r²SCAN+rVV10 with HSE06 band edges run on Ca2 Sr1 Te3 (space group Immm), Ni substituting for Ca finished: zero-phonon line (ZPL) for electron capture at q = 0 = 1.24 eV, mean phonon energy Eph for capture of an electron by the 0 charge state = 8 meV, classical activation energy for non-radiative electron capture by a centre of charge 0 = 0.08 eV
r²SCAN+rVV10 run on Cs2 Pr1 S4 Sm1 (space group P2/m) (remark: 4f levels left out) finished: E_hull = 5 meV atom⁻¹, ρ = 4.64 g/cm^3
M08-SO run on Al5 Ga1 P6 (space group P-4m2), pressure: 1 GPa finished: calculated minimum direct band gap = 4.126 eV
LDA run on Co3 Ti1, (0001) surface slab, thickness of about 8 Å, with substitution of the outermost Ti by Ta finished: mean density of states in a window of roughly ±0.2 eV centred on EF = 1.140 states/eV per atom, spin polarization near the Fermi level = -43.18 %, largest on-site spin moment = 1.106 μB
r²SCAN+rVV10 with HSE06 band edges run on Cr(110)–SiO2(001) (α-cristobalite type) interface finished: electron barrier height = 3.08 eV [measured: Cr on SiO2 (amorphous): Schottky barrier for electrons 3.6 eV (film, 300 K, photoelectric threshold, metal into oxide, internal photoemission)]
r²SCAN+rVV10 run on GeO (space group Pca21), at 600 K finished: κ_lat = 5.7 W/m-K, isotopically pure lattice thermal conductivity = 5.8 W/m-K, κph with boundary scattering for 100 nm grains = 3.9 W/m-K, thermal diffusivity due to phonons = 2.3 mm²/s, volumetric heat capacity at constant volume = 2.48 MJ/(m³ K), Cv-weighted anharmonic phonon linewidth as % of frequency = 3.7
r²SCAN run on Ir1 Sb1 Sc1 (space group F-43m) finished: imaginary dielectric function ε2 (interband only) at 3 eV = 14, imaginary dielectric function ε2 (interband only) at 5 eV = 14
HSE06 run on B2 C2 Ca1 (space group Cmce) finished: calculated smallest direct band-gap energy Eg,dir = 1.15 eV
r²SCAN+rVV10 run on dinickel silicide (Ni2Si) (space group Pmmn), (010) surface, 3.8 Å thick film finished: mean density of states in a window of roughly ±0.2 eV centred on EF = 0.986 states/eV per atom
r²SCAN+rVV10 run on Lu1 Sb1 Te3 (space group R-3m) finished: ρ = 6.83 g/cm^3, formation energy ΔEcp relative to the most competing phases = 36 meV atom⁻¹, cohesive energy per atom = 3.78 eV per atom
r²SCAN run on HfMo3Fe8 (space group P3m1) finished: density of states at the Fermi energy = 0.63 per eV per atom
PET-MAD-S 1.6 (machine-learned potential) run on Cu3 W13 (space group Amm2) (remark: without LO-TO splitting) finished: highest Γ-point phonon frequency = 215 cm-1
r²SCAN run on Hf4ZnGa11 (space group P4mm) finished: shear modulus G = 75 GPa, Young's modulus = 184 GPa
r²SCAN run on V3Rh (space group Pm-3n) finished: ΔHf = -0.4 eV per atom
r²SCAN run on Ge1 Hf1 Pd6 (space group Cmmm) finished: orbital-resolved DOS at EF for Hf 5d (eV⁻¹ per Hf atom) = 0.26, orbital-resolved DOS at EF for Pd 4d (eV⁻¹ per Pd atom) = 0.13, orbital-resolved DOS at EF for Ge 4s (eV⁻¹ per Ge atom) = 0.027, orbital-resolved DOS at EF for Ge 4p (eV⁻¹ per Ge atom) = 0.42
r²SCAN+U shifted to the HSE06 gap run on Ag1 Co1 F6 Ru1 (space group P-31c) finished: calculated E_onset − Eg = 1.06 eV, direct-transition absorption onset at α = 10 × 10⁴ cm⁻¹ = 4.40 eV, absorption coefficient at 589 nm from direct transitions = 0.00 per μm, ideal solar cell efficiency for a 0.5 μm thick absorber with direct absorption only = 2.0 %
r²SCAN run on Au4GaAl (space group P4/mmm) finished: optical dielectric constant (real part, 633 nm) = -11, ε″(633 nm) = 17
MACE-MPA-0 (machine-learned potential) run on Co1 Mo1 Ru1 (space group P63/mmc), +0.75% axial strain in the [1-100] direction finished: E_strained − E_unstrained = 0.780 meV atom⁻¹, longitudinal stress in uniaxial tension (+) or compression (−) = 2.487 GPa
r²SCAN run on Ba1 F6 Nb1 (space group R-3m) finished: electron band mass = 7.60 m_e
PBEsol run on Hf1 O6 Pb2 Zr1 (space group P1), pressure: 6 GPa finished: frequency of the lowest Γ-point optical mode (negative values denote imaginary frequencies) = 14.36 cm-1
r²SCAN with HSE06 band edges run on B3 Ho1 Li6 O9 (space group P21/c), F substituting for O, 4e site (0.41, 0.55, 0.32) finished: 300 K emission peak width (FWHM) for capture of a VBM hole by the -1 charge state = 1.02 eV
HSE06 + spin-orbit coupling run on P3 Tc2 (space group C2/m) finished: undoped electrical conductivity over relaxation time along the best-conducting direction at room temperature = 290 ×10¹⁸ per Ω m s, undoped electrical conductivity over relaxation time along the best-conducting direction at 600 K = 290 ×10¹⁸ per Ω m s, undoped electrical conductivity over relaxation time along the best-conducting direction at 900 K = 290 ×10¹⁸ per Ω m s, σ/τ (no doping, second principal direction, T = 300 K) = 140 ×10¹⁸ per Ω m s, σ/τ (no doping, second principal direction, T = 600 K) = 140 ×10¹⁸ per Ω m s, σ/τ (no doping, second principal direction, T = 900 K) = 140 ×10¹⁸ per Ω m s
LDA run on Ge2 S1 Se1 (space group Pmc21), nanosheet, layer count 3 finished: cleavage energy = 0.5 J/m²
r²SCAN run on Ag3 F12 K1 Na4 (space group Im-3) finished: magnetic moment = 0.1 Bohr magnetons per atom
HSE06 run on H7 Na3 Ru1 (space group P42/mnm) finished: cell volume per atom = 11 Å3/atom [measured: volume 11.13 Å³/atom (diffraction)]
r²SCAN run on Cl9 Cu1 K3 Mg2 (space group C2/m) finished: cell volume per atom = 24 Å3/atom
r²SCAN run on Bi2 Ge2 Pt7 Zn1 (space group I4/mmm) finished: total DOS at the Fermi energy calculated with SOC = 0.45 per eV per atom
r²SCAN run on Pd4 V3 (space group P6/mmm) finished: Vzz at the V nucleus = -0.38 ×10²¹ V/m², asymmetry parameter η of the V EFG tensor = 0.27, magnitude of e²qQ/h at the V site = 0.473 MHz, maximum vanadium nuclear quadrupole resonance (NQR) frequency = 0.101 MHz
r²SCAN+U run on Mn2Sc2SiF6 (space group Fd-3m) finished: magnetic moment = 0.9 Bohr magnetons per atom
r²SCAN+D3(BJ) run on Bi2 O4 Sr1 (space group R-3m) finished: cell volume per atom = 19 Å3/atom
r²SCAN+rVV10 run on (Bi0.875As0.125)2S3 (space group Pnma), random-alloy phase finished: mixing enthalpy = 1.0 meV atom⁻¹, interaction parameter Ω = 0.023 eV per shared site, ρ = 6.41 g/cm^3, relative volume deviation from Vegard's law = 0.8 %
r²SCAN+rVV10 run on orthorhombic bismuth ferrite finished: ρ = 8.78 g/cm^3, formation energy ΔEcp relative to the most competing phases = 16 meV atom⁻¹, cohesive energy per atom = 4.73 eV per atom [measured: BiFeO3 (R3c): density 8.31 g/cm³ (polycrystal, pycnometer)]